First-principles data

A substitutional F impurity at the Se site in ferroselite (FeSe2) was studied in r²SCAN with HSE06 band edges, where its number of unpaired electrons (q = +1) equals 0.00, its number of unpaired electrons (q = 0) equals 1, its number of unpaired electrons (q = -1) equals 0.00 and its number of unpaired electrons (q = -2) equals 1.

Within DFT (r2SCAN), four-layer hexagonal RuBaO3 is found to have a total magnetic moment per atom of 0.00 μ_B/atom. Measurements on RuBaO3 (3C cubic perovskite, Pm-3m) find a saturation moment per atom of 0.16 μB.

Ge on As's site in Cu6Zn3As4S12 (space group R3) (site 3a at 0 0 0.31, in the growth that favours it most) was studied in r²SCAN with HSE06 band edges, where its formation energy in the 0 charge state with the Fermi level at the valence band maximum equals 1.06 eV and its formation energy in the -1 charge state with the Fermi level at the valence band maximum equals 1.13 eV.

Within DFT (r2SCAN), orthorhombic AuPd2Ti (space group Pmmn, #59) is found to have a formation energy of -0.57 eV atom⁻¹.

Within r²SCAN+rVV10, trigonal Ca2SrSe3 (space group P-3m1, #164) (at T = 300 K) is found to have a phonon frequency at which cumulative κ_lat reaches 50% of the total of 79 cm⁻¹ and a phonon frequency at which cumulative κ_lat reaches 90% of the total of 130 cm⁻¹.

A substitutional Pb impurity at the Nb site (14-fold site) in tetragonal VNb3Ta4 (space group P4/mmm, #123) (1-in-12 replacement) was studied in DFT-PBEsol, where its substitution energy equals 0.72 eV.

Within r²SCAN+SOC, holes in hexagonal Ga2Yb (space group P6_3/mmc, #194) (remark: The undoped crystal's own electrons and holes change the coefficient by 10 μV/K or more up to 10²¹ per cm³ at 300 K, up to 10²¹ at 600 K and up to 10²¹ at 900 K, and the second set's often at heavier doping and lower temperature too. Those values, of which some even have their sign reversed, hang on the overlap, and on giving electrons and holes the same relaxation time. r2SCAN can close a real gap) is found to have a Seebeck coefficient (1e+18 cm⁻³ doping, 600 K) of -72 μV/K, a Seebeck coefficient (1e+19 cm⁻³ doping, 600 K) of -72 μV/K, a Seebeck coefficient (1e+20 cm⁻³ doping, 600 K) of -73 μV/K and a Seebeck coefficient (1e+21 cm⁻³ doping, 600 K) of -79 μV/K.

Within DFT (r2SCAN), tetragonal BiPO4(101) (space group I4_1/a, #88) is found to have a surface energy of 0.58 J/m².

Within DFT (r2SCAN), orthorhombic CoHf2SrP4 (space group Cmmm, #65) is found to have a site magnetic moment (max.) of 0.95 μB, a net magnetization of 0.00 T, a magnitude of the spin polarisation P at the Fermi energy of 0.00 % and a ferromagnetic stabilization energy relative to the lowest competing magnetic order of -24 meV per magnetic atom.

Interstitial Si in Ba2Si5N8 (space group Pmn21) was studied in DD-RSH-CAM (remark: further charges may be stable), where its (4+/2+) transition level above the valence band equals 1.91 eV, its (4+/2+) transition level below the conduction band equals 3.01 eV, its (2+/1+) double donor level above the valence band equals 3.34 eV, its (2+/1+) double donor level below the conduction band equals 1.57 eV, its (1+/0) donor level above the valence band equals 3.51 eV and its (1+/0) donor level below the conduction band equals 1.40 eV.

Within DFT (r2SCAN), tetragonal Ir3Rh2Fe3(102) (space group P4/mmm, #123) is found to have an electron work function of 4.52 eV.

tetragonal Nd4Na5Si4O16F (space group I-4, #82) (at T = 300 K) was studied in DFT (r2SCAN), where its cutoff frequency for 50% of the phonon heat transport in 100 nm grains equals 52 cm⁻¹ and its cutoff frequency for 90% of the phonon heat transport in 100 nm grains equals 322 cm⁻¹.

orthorhombic GaNd3O6 (space group Cmc2_1, #36) was studied in DFT (r2SCAN), where its Ga–O nearest-neighbor distance equals 1.84 Å and its Nd–O nearest-neighbor distance equals 2.30 Å.

Within r²SCAN+D3(BJ), trigonal ordered GaTe0.375Se0.625 (space group P3m1, #156) (under biaxial strain of +4.5% in the (0001) plane) is found to have an E_strained − E_unstrained of 33.11 meV atom⁻¹ and a mean in-plane stress σ∥ (positive = tensile) of 4.128 GPa.

Within DFT (r2SCAN), hexagonal AlHf4C3 (space group P6_3/mmc, #194) (under biaxial strain of -0.5% in the (11-20) plane) is found to have a computed VBM–CBM gap of 0.00 eV.

Within DFT (r2SCAN), monoclinic CuP2O6 (space group C2/c, #15) (at T = 300 K) is found to have a phonon frequency at which cumulative κ_lat reaches 50% of the total of 83 cm⁻¹.